Crystal  Space group  System  Theory  Remark  Result  observed
hexagonal LaAlTeO$_{6}$  P-6c2  temperature: 300  DFT-r2SCAN  -  lattice thermal conductivity along the most conductive direction at 300 K (BTE, r2SCAN) 11.71 W/m-K; average LTC at 300 K excluding isotope scattering, from r2SCAN Boltzmann transport calculations 11.67 W/m-K; four-phonon scattering rate of heat-carrying phonons normalized to their total rate at 300 K (Boltzmann equation, r2SCAN functional) 2.9 %; r2SCAN BTE mean free path Λ$_{50}$ at 50% thermal conductivity accumulation at 300 K 50.0 nm; κ$_{ph}$,a (300 K, r2SCAN BTE) 11.71 W/m-K; κ$_{L}$ along b at 300 K (r2SCAN, phonon BTE) 11.71 W/m-K  -
tetragonal Zn$_{2}$PI  I-42d  -  DFT-r2SCAN  -  lattice thermal conductivity along the most conductive direction at 300 K (BTE, r2SCAN) 1.12 W/m-K; r2SCAN gain in phonon thermal conductivity at 300 K with all elements monoisotopic 0.73 %  -
orthorhombic IrPS  Pca2$_{1}$  temperature: 300  DFT-r2SCAN  -  lattice thermal conductivity along the most conductive direction at 300 K (BTE, r2SCAN) 53.52 W/m-K; average LTC at 300 K excluding isotope scattering, from r2SCAN Boltzmann transport calculations 51.31 W/m-K; four-phonon scattering rate of heat-carrying phonons normalized to their total rate at 300 K (Boltzmann equation, r2SCAN functional) 2.3 %; r2SCAN BTE mean free path Λ$_{50}$ at 50% thermal conductivity accumulation at 300 K 264.2 nm; κ$_{ph}$,a (300 K, r2SCAN BTE) 52.65 W/m-K; κ$_{L}$ along b at 300 K (r2SCAN, phonon BTE) 45.07 W/m-K  -
monoclinic Zn$_{2}$Mn$_{2}$GeO$_{8}$  C2/m  temperature: 300  DFT-r2SCAN  without scattering by spins  lattice thermal conductivity along the most conductive direction at 300 K (BTE, r2SCAN) 15.87 W/m-K; average LTC at 300 K excluding isotope scattering, from r2SCAN Boltzmann transport calculations 12.84 W/m-K; κ$_{ph}$,a (300 K, r2SCAN BTE) 10.15 W/m-K; κ$_{L}$ along b at 300 K (r2SCAN, phonon BTE) 12.11 W/m-K; r2SCAN BTE lattice thermal conductivity along c at 300 K 15.84 W/m-K  -
PbSb2O6-type CaSb$_{2}$O$_{6}$  P-31m  temperature: 300  DFT-r2SCAN  -  lattice thermal conductivity along the most conductive direction at 300 K (BTE, r2SCAN) 16.66 W/m-K; average LTC at 300 K excluding isotope scattering, from r2SCAN Boltzmann transport calculations 13.31 W/m-K; four-phonon scattering rate of heat-carrying phonons normalized to their total rate at 300 K (Boltzmann equation, r2SCAN functional) 4.0 %; r2SCAN BTE mean free path Λ$_{50}$ at 50% thermal conductivity accumulation at 300 K 44.8 nm; κ$_{ph}$,a (300 K, r2SCAN BTE) 16.66 W/m-K; κ$_{L}$ along b at 300 K (r2SCAN, phonon BTE) 16.66 W/m-K  -
rhombohedral Ca$_{3}$SnN$_{3}$  R-3  -  DFT-r2SCAN  -  lattice thermal conductivity along the most conductive direction at 300 K (BTE, r2SCAN) 4.69 W/m-K  -
hexagonal AlAs  P6$_{3}$mc  temperature: 300  DFT-r2SCAN  -  lattice thermal conductivity along the most conductive direction at 300 K (BTE, r2SCAN) 81.78 W/m-K; average LTC at 300 K excluding isotope scattering, from r2SCAN Boltzmann transport calculations 77.22 W/m-K; four-phonon scattering rate of heat-carrying phonons normalized to their total rate at 300 K (Boltzmann equation, r2SCAN functional) 16.6 %; r2SCAN BTE mean free path Λ$_{50}$ at 50% thermal conductivity accumulation at 300 K 374.6 nm; κ$_{ph}$,a (300 K, r2SCAN BTE) 81.78 W/m-K; κ$_{L}$ along b at 300 K (r2SCAN, phonon BTE) 81.78 W/m-K  AlAs (sphalerite, F-43m): thermal conductivity = 84 W/(m K) (300 K)
delafossite AgAlO2  R-3m  -  DFT-r2SCAN  -  lattice thermal conductivity along the most conductive direction at 300 K (BTE, r2SCAN) 45.93 W/m-K  -
orthorhombic MgCd$_{2}$S$_{3}$  Cmc2$_{1}$  -  r2SCAN+rVV10  -  lattice thermal conductivity along the most conductive direction at 300 K (BTE, r2SCAN) 6.94 W/m-K  -
monoclinic Ba$_{2}$MgO$_{3}$  C2/c  -  DFT-r2SCAN  -  lattice thermal conductivity along the most conductive direction at 300 K (BTE, r2SCAN) 2.21 W/m-K  -
tetragonal Sr$_{3}$Ge$_{2}$O$_{7}$  I4/mmm  -  DFT-r2SCAN  -  lattice thermal conductivity along the most conductive direction at 300 K (BTE, r2SCAN) 9.08 W/m-K  -
tetragonal LiMg$_{2}$InTe$_{4}$  I-42m  -  r2SCAN+rVV10  -  lattice thermal conductivity along the most conductive direction at 300 K (BTE, r2SCAN) 6.67 W/m-K  -
monoclinic ordered Mg$_{0.25}$Zn$_{0.75}$O  Cm  -  DFT-r2SCAN  -  lattice thermal conductivity along the most conductive direction at 300 K (BTE, r2SCAN) 32.00 W/m-K; r2SCAN gain in phonon thermal conductivity at 300 K with all elements monoisotopic 7.8 %  -
Heusler Ru$_{2}$TiSn  -  temperature: 300  DFT-r2SCAN  -  lattice thermal conductivity along the most conductive direction at 300 K (BTE, r2SCAN) 19.81 W/m-K; average LTC at 300 K excluding isotope scattering, from r2SCAN Boltzmann transport calculations 24.41 W/m-K; four-phonon scattering rate of heat-carrying phonons normalized to their total rate at 300 K (Boltzmann equation, r2SCAN functional) 5.1 %; r2SCAN BTE mean free path Λ$_{50}$ at 50% thermal conductivity accumulation at 300 K 32.1 nm; κ$_{ph}$,a (300 K, r2SCAN BTE) 19.81 W/m-K; κ$_{L}$ along b at 300 K (r2SCAN, phonon BTE) 19.81 W/m-K  -
NiAs-type MgS  P6$_{3}$/mmc  -  r2SCAN+rVV10  -  lattice thermal conductivity along the most conductive direction at 300 K (BTE, r2SCAN) 11.34 W/m-K  -
rhombohedral LaSn$_{6}$Ru$_{3}$IrTe$_{6}$  R3  -  DFT-r2SCAN  -  lattice thermal conductivity along the most conductive direction at 300 K (BTE, r2SCAN) 1.86 W/m-K  -
monoclinic BeP$_{2}$  C2/c  -  r2SCAN+rVV10  -  lattice thermal conductivity along the most conductive direction at 300 K (BTE, r2SCAN) 94.08 W/m-K  -
orthorhombic AgInTeSe  I2$_{1}$2$_{1}$2$_{1}$  -  r2SCAN+rVV10  -  lattice thermal conductivity along the most conductive direction at 300 K (BTE, r2SCAN) 0.79 W/m-K  -
defect chalcopyrite CdGa$_{2}$Se$_{4}$  -  -  r2SCAN+rVV10  -  lattice thermal conductivity along the most conductive direction at 300 K (BTE, r2SCAN) 5.33 W/m-K  -
monoclinic ordered SnSe$_{0.75}$S$_{0.25}$  Pm  temperature: 300  r2SCAN+rVV10  -  lattice thermal conductivity along the most conductive direction at 300 K (BTE, r2SCAN) 2.83 W/m-K; average LTC at 300 K excluding isotope scattering, from r2SCAN Boltzmann transport calculations 1.66 W/m-K; four-phonon scattering rate of heat-carrying phonons normalized to their total rate at 300 K (Boltzmann equation, r2SCAN functional) 13.0 %; r2SCAN BTE mean free path Λ$_{50}$ at 50% thermal conductivity accumulation at 300 K 14.0 nm; κ$_{ph}$,a (300 K, r2SCAN BTE) 1.24 W/m-K; κ$_{L}$ along b at 300 K (r2SCAN, phonon BTE) 2.83 W/m-K  -
monoclinic Cu$_{2}$MgSiSe$_{3}$S  Cm  -  DFT-r2SCAN  -  lattice thermal conductivity along the most conductive direction at 300 K (BTE, r2SCAN) 4.96 W/m-K; average LTC at 300 K excluding isotope scattering, from r2SCAN Boltzmann transport calculations 4.65 W/m-K; four-phonon scattering rate of heat-carrying phonons normalized to their total rate at 300 K (Boltzmann equation, r2SCAN functional) 12.9 %; r2SCAN BTE mean free path Λ$_{50}$ at 50% thermal conductivity accumulation at 300 K 148.6 nm; κ$_{ph}$,a (300 K, r2SCAN BTE) 4.94 W/m-K; κ$_{L}$ along b at 300 K (r2SCAN, phonon BTE) 4.46 W/m-K  -
trigonal Sc$_{2}$UO$_{6}$  P321  temperature: 300  DFT-r2SCAN  -  lattice thermal conductivity along the most conductive direction at 300 K (BTE, r2SCAN) 3.85 W/m-K; average LTC at 300 K excluding isotope scattering, from r2SCAN Boltzmann transport calculations 3.67 W/m-K; four-phonon scattering rate of heat-carrying phonons normalized to their total rate at 300 K (Boltzmann equation, r2SCAN functional) 2.9 %; r2SCAN BTE mean free path Λ$_{50}$ at 50% thermal conductivity accumulation at 300 K 31.8 nm; κ$_{ph}$,a (300 K, r2SCAN BTE) 3.57 W/m-K; κ$_{L}$ along b at 300 K (r2SCAN, phonon BTE) 3.57 W/m-K  -
cubic SnS  P2$_{1}$3  temperature: 300  r2SCAN+rVV10  -  lattice thermal conductivity along the most conductive direction at 300 K (BTE, r2SCAN) 2.50 W/m-K; average LTC at 300 K excluding isotope scattering, from r2SCAN Boltzmann transport calculations 2.53 W/m-K; four-phonon scattering rate of heat-carrying phonons normalized to their total rate at 300 K (Boltzmann equation, r2SCAN functional) 4.8 %; r2SCAN BTE mean free path Λ$_{50}$ at 50% thermal conductivity accumulation at 300 K 19.3 nm; κ$_{ph}$,a (300 K, r2SCAN BTE) 2.50 W/m-K; κ$_{L}$ along b at 300 K (r2SCAN, phonon BTE) 2.50 W/m-K  SnS (Pnma): thermal conductivity = 2.42 W/(m K) (single crystal, 300 K, light flash and DSC)
rhombohedral ZnGaAsTe  R3m  -  r2SCAN+rVV10  -  lattice thermal conductivity along the most conductive direction at 300 K (BTE, r2SCAN) 18.03 W/m-K  -
CsAsOF2  P212121  temperature: 300  DFT-r2SCAN  -  lattice thermal conductivity along the most conductive direction at 300 K (BTE, r2SCAN) 1.08 W/m-K; average LTC at 300 K excluding isotope scattering, from r2SCAN Boltzmann transport calculations 0.81 W/m-K; four-phonon scattering rate of heat-carrying phonons normalized to their total rate at 300 K (Boltzmann equation, r2SCAN functional) 17.8 %; r2SCAN BTE mean free path Λ$_{50}$ at 50% thermal conductivity accumulation at 300 K 2.9 nm; κ$_{ph}$,a (300 K, r2SCAN BTE) 0.45 W/m-K; κ$_{L}$ along b at 300 K (r2SCAN, phonon BTE) 1.08 W/m-K  -
ScNbNi2Sn2  R3m  -  r2SCAN+rVV10  -  lattice thermal conductivity along the most conductive direction at 300 K (BTE, r2SCAN) 13.11 W/m-K  -
triclinic GaSe$_{3}$  P-1  temperature: 300  r2SCAN+rVV10  -  lattice thermal conductivity along the most conductive direction at 300 K (BTE, r2SCAN) 1.53 W/m-K; average LTC at 300 K excluding isotope scattering, from r2SCAN Boltzmann transport calculations 0.99 W/m-K; four-phonon scattering rate of heat-carrying phonons normalized to their total rate at 300 K (Boltzmann equation, r2SCAN functional) 12.7 %; r2SCAN BTE mean free path Λ$_{50}$ at 50% thermal conductivity accumulation at 300 K 13.5 nm; κ$_{ph}$,a (300 K, r2SCAN BTE) 1.23 W/m-K; κ$_{L}$ along b at 300 K (r2SCAN, phonon BTE) 1.20 W/m-K  -
monoclinic BeGeSbP  Cc  -  DFT-r2SCAN  -  lattice thermal conductivity along the most conductive direction at 300 K (BTE, r2SCAN) 33.76 W/m-K  -
orthorhombic MnGe$_{2}$O$_{6}$  Pnnm  temperature: 300, grain: 20  DFT-r2SCAN  without scattering by spins  lattice thermal conductivity along the most conductive direction at 300 K (BTE, r2SCAN) 54.87 W/m-K; average LTC at 300 K excluding isotope scattering, from r2SCAN Boltzmann transport calculations 37.57 W/m-K; κ$_{ph}$,a (300 K, r2SCAN BTE) 24.11 W/m-K; κ$_{L}$ along b at 300 K (r2SCAN, phonon BTE) 29.52 W/m-K; r2SCAN BTE lattice thermal conductivity along c at 300 K 54.87 W/m-K  -
SrInIO6  P-31c  -  DFT-r2SCAN  -  lattice thermal conductivity along the most conductive direction at 300 K (BTE, r2SCAN) 6.06 W/m-K; r2SCAN gain in phonon thermal conductivity at 300 K with all elements monoisotopic 0.15 %  -
monoclinic CrVO$_{2}$(OH)$_{2}$  C2/m  temperature: 300  r2SCAN+rVV10  without scattering by spins  lattice thermal conductivity along the most conductive direction at 300 K (BTE, r2SCAN) 67.41 W/m-K; average LTC at 300 K excluding isotope scattering, from r2SCAN Boltzmann transport calculations 53.06 W/m-K; κ$_{ph}$,a (300 K, r2SCAN BTE) 27.04 W/m-K; κ$_{L}$ along b at 300 K (r2SCAN, phonon BTE) 67.41 W/m-K; r2SCAN BTE lattice thermal conductivity along c at 300 K 64.19 W/m-K  -
chalcopyrite CuGaS$_{2}$  -  -  r2SCAN+rVV10  -  lattice thermal conductivity along the most conductive direction at 300 K (BTE, r2SCAN) 13.53 W/m-K  -